r2SCAN+rVV10 with HSE06 band edges gives KH(110) grown on Ge(110), lattice match 4 a barrier height for holes going from the film to the substrate of -3.30 eV and a barrier height for electrons going from the substrate to the film of 0.535 eV. DFT-HSE06 gives Li$_2$SrIrF$_8$ (space group P$\bar{1}$, no. 2) a largest unsigned sphere-projected magnetic moment among iridium sites of 0.53 Bohr magnetons. RPBE predicts that Na$_2$ZnGe$_2$S$_6$ (space group Cc, no. 9) (remark: it relaxed far from the starting structure) has a V/N of 26.2 Å³ per atom. In experiments on it, the volume is 22.68 Å³/atom (293 K, diffraction). r2SCAN+rVV10 gives Ba$_2$SiAsP (space group Pmmn, no. 59) a reflectivity (450 nm) of 34 %, a reflectivity (550 nm) of 28 %, a reflectivity (633 nm) of 38 % and a reflectivity (650 nm) of 40 %. DFT-r2SCAN gives a (100)-oriented ordered Sn$_{0.5}$Ge$_{0.5}$ surface (space group P2$_1$/m, no. 11) a specific surface energy of 0.84 J/m². DFT-r2SCAN predicts that MgSO$_3$ (space group Pnma, no. 62) has a m*$_{DOS}$ (electrons) of 1.6 mₑ, a 300 K effective density of conduction-band states N$_C$ of 5.1e+19 cm⁻³, an E$_{CB2}$ − E$_{CB1}$ of 0.44 eV, a m$_h$* of 7.0 mₑ, a DOS effective mass m*$_{DOS}$ (holes) of 16 mₑ and a hole effective density of states (Nv) at 300 K of 1.5e+21 cm⁻³. r2SCAN+rVV10 gives wurtzite InSb (space group P63mc) an average phonon wavenumber of 118 1/cm, a Debye temperature from the mean phonon frequency of 226 K, a largest gap in the vibrational density of states (VDOS) of 0 1/cm, a zero-point vibrational energy of 21.9 meV per atom and a c$_v$ at 298 K of 0.204 J/(g K). Measurements on InSb (F-43m) find a Debye temperature of 206 K (calorimetric, limit T to 0 K). DFT-r2SCAN gives MnIrAsO$_6$ (space group P$\bar{3}$1c, no. 163) a Curie temperature of 389 K, a mean-field critical temperature of 454 K, a paramagnetic Curie–Weiss temperature of 454 K and a width of the magnon spectrum of 100 meV. DFT-r2SCAN predicts that ordered MgSe$_{0.2}$Te$_{0.8}$ (space group I$\bar{4}$m2, no. 119) ((001) biaxial strain, ε$_∥$ = -3%, ε$_⊥$ = 0) has a theoretical bandgap of 2.94 eV. DFT (LDA) predicts that hexagonal HfB$_2$ has a formation energy from the elements of -1.17 eV atom⁻¹. As measured, it has a formation enthalpy of -336.1 kJ/mol (298 K). r2SCAN+U gives NpV2O6 (space group C2/m) an electric field gradient (EFG) V$_{zz}$ at vanadium nuclei of 3.15 ×10²¹ V/m², a (V$_{xx}$ − V$_{yy}$)/V$_{zz}$ at the V site of 0.14, a V NQCC (absolute value) of 3.96 MHz and a highest ν$_{NQR}$(V) of 0.848 MHz. DFT-r2SCAN gives BaNiSbH2 (space group P63/mmc) a ħω_p of 3.83 eV, an RMS Fermi velocity of 5.47 ×10⁵ m/s, a ρ·λ of 18.7 ×10⁻¹⁶ Ω m², a minimum plasma frequency of 3.76 eV, a maximum plasma energy ħω_p of 3.95 eV and a ρλ product along the best axis of 18.0 ×10⁻¹⁶ Ω m². r2SCAN+rVV10 predicts that the CuAu$_3$(100)/BeO(10$\bar{1}$0) interface (remark: this method failed a lab check: work of separation) has a work of interfacial separation of 0.925 J/m². DFT-PBEsol gives ordered BeMgS$_{0.5}$Te$_{1.5}$ (space group P$\bar{4}$m2, no. 115) a formation energy from the elements of -0.61 eV atom⁻¹. DFT-r2SCAN predicts that a neutral Na vacancy in CsNa$_2$Bi (space group Pmmn, no. 59) (calculated in a cell of 32 atoms) has an average outward breathing displacement of the defect's nearest neighbours of -0.169 Å and a maximum displacement of a host atom from its unrelaxed position of 0.548 Å. DFT-HSE06 gives O replacing N neighboring Al replacing Si in beta-Si$_3$N$_4$ a metastable (-/0) acceptor level above the valence band of 5.31 eV and a metastable (-/0) acceptor level below the conduction band of 0.46 eV.